Computed values

With r2SCAN meta-GGA, we obtain for Sc8AgGa2 in C2/m, No. 12 a density of electronic states at εF of 0.64 per eV per atom.
Calculations on Na2Ba4Tc2O11 in Amm2, No. 38 with r2SCAN shifted to the HSE06 gap yield an a-axis refractive index at 589 nm of 0.80, a refractive index at 589 nm for light polarized along b of 1.56 and a refractive index along the c axis at 589 nm of 1.21.
Calculations on SrLaCuSe3 in Pnma, No. 62 with r2SCAN + SOC yield a spin-orbit-induced spin splitting in the valence band of 0.00 meV, a k-linear spin-splitting coefficient of the valence band of 0.00 eV Å, a spin splitting of the conduction band of 0.00 meV and a conduction-band spin-splitting constant α of 0.00 eV Å.
Calculations on Cs3Tl2NpCl9 in P-3m1, No. 164 with r2SCAN+rVV10 yield a valence-band separation Ev1 − Ev2 within the VBM spin channel of 0.30 eV.
Calculations on GdZnIn in P63/mmc, No. 194 with r2SCAN meta-GGA yield a magnetic moment per atom of 2.51 Bohr magnetons per atom.
Calculations on VTa2B2 in P4/mbm, No. 127 with SCAN yield a density of states N(E) averaged over approximately EF ± 0.2 eV of 0.296 states/eV per atom.
With HSE06 hybrid DFT, we obtain for Ca3Zr2O7 in Cmcm, No. 63 a calculated smallest valence-to-conduction band separation at the same k-point of 5.04 eV and a calculated band gap with SOC of 5.04 eV.
With r2SCAN+rVV10, we obtain for BaNb3Te3 in P21/m, No. 11 a Te 5p orbital occupancy per atom of 4.7 and an occupied Te 5p band center relative to the Fermi level of -3.33 eV.
Calculations on CaY3Mn4O12 in Pm (at 300 K) with r2SCAN+U yield a phonon frequency at 50% of cumulative κ_lat (grain size 100 nm) of 89 cm⁻¹ and a phonon frequency at 90% of cumulative κ_lat (grain size 100 nm) of 326 cm⁻¹.
With HSE06 + SOC, we obtain for Hf2TiS6 in C2/m, No. 12 a Seebeck coefficient at zero doping and 600 K with 1/τ(E) ∝ DOS(E) of 446 μV/K and a Seebeck coefficient at zero doping and 900 K with 1/τ(E) ∝ DOS(E) of 368 μV/K.
With HSE06 hybrid DFT, we obtain for Ba2MgC6O6N6 in R-3, No. 148 an atomic volume of 11.5 Å³/atom. As measured, Ba2MgC6O6N6 (R-3) has a volume of 11.37 Å³/atom (153 K, diffraction).
Calculations on a neutral Br vacancy in BrCl in Cmcm (32-atom cell) with SOGGA11 (remark: doubtful: the moment doesn't fit the electron count, so bands are partly filled on this k-mesh) yield a M_tot per cell of 0.741 μ_B and a largest on-site spin moment of 0.085 μ_B.
Calculations on Li2Ca2IF5 in P4/nmm, No. 129 with r2SCAN+rVV10 yield an EST(h⁺) of 0.46 eV, a single-particle level of the hole polaron measured from the VBM of 1.36 eV and an energy barrier for small-polaron hopping of holes of 0.01 eV.
With DFT (PBEsol), we obtain for Na2MgHgF6 in R3, No. 146 (-1% uniaxial strain along [1-100]) an εs of 6.9.
With r2SCAN+U, we obtain for La2NiGeO6 in C2/m, No. 12 an elastic stiffness constant C46 of -35.2 GPa.
With r2SCAN+U, we obtain for Fe2OF2 in C2/c, No. 15 a density-of-states mass of conduction electrons of 0.52 m0, an effective density of states in the conduction band at 300 K of 9.3e+18 cm^-3, an energy separation to the next conduction band of the same spin of 0.57 eV, a mh of 25 m0, a mdh* of 14 m0 and an effective density of states at the valence band edge at 300 K of 1.3e+21 cm^-3.
With r2SCAN meta-GGA, we obtain for ZrVSi in I4/mmm, No. 139 an unscreened Drude plasma energy of 3.39 eV, a minimum unscreened plasma energy over polarizations of 2.62 eV, a lowest plasmon energy of 18.01 eV, a solar absorptance at zero transmittance of 44 %, a light transmittance τv of a 10 nm layer of 22 % and a spectral width of the hyperbolic regime of 0.00 eV.
With r2SCAN + SOC, we obtain for conduction-band electrons in CrO3 in Ama2, No. 40 (remark: The electrons are so heavy that they may hop rather than move in bands, which the calculation assumes) a thermopower at 600 K for a doping level of 1e+18 cm⁻³ of -853 μV/K, a thermopower at 600 K for a doping level of 1e+19 cm⁻³ of -655 μV/K, a thermopower at 600 K for a doping level of 1e+20 cm⁻³ of -456 μV/K and a thermopower at 600 K for a doping level of 1e+21 cm⁻³ of -257 μV/K.
With r2SCAN meta-GGA, we obtain for CsHfON in Pca21, No. 29 an energy above the convex hull of 19 meV/atom, a cohesion energy of 5.74 eV atom⁻¹, a density ρ of 6.57 g/cm³ and a DFT+SOC formation energy of -2.068 eV atom⁻¹.
With r2SCAN meta-GGA, we obtain for Co2ZnIn in Pmmm a saturation magnetic polarisation Js of 0.64 T and a spin polarisation P(EF) of -22 %.
With r2SCAN+rVV10, we obtain for AuTa2Se6 in C2/m, No. 12 a CIE L* of 67, an a* coordinate in CIELAB color space of -1, a color parameter b* of -1 and a chroma in the CIE L*a*b* colour space of 1.
Calculations on Sc3Ni2RuGa3 in P-62m, No. 189 with r2SCAN meta-GGA yield a principal component of the electric field gradient at the scandium site of -0.38 ×10²¹ V/m², an EFG asymmetry (Sc) of 0.61, a magnitude of CQ(Sc) of 2.04 MHz, a highest NQR transition frequency for Sc of 0.420 MHz, a principal component of the electric field gradient at the nickel site of 7.20 ×10²¹ V/m² and an EFG asymmetry (Ni) of 0.00.
Calculations on a neutral vacancy on the O sublattice in GaPaO4 in P2/c, No. 13 (O-rich) with r2SCAN meta-GGA yield a formation energy E_f of 5.22 eV.
Calculations on La4BiTe3 (001) in I4/mmm, No. 139 with r2SCAN+rVV10 yield a surface energy of 0.62 J/m2.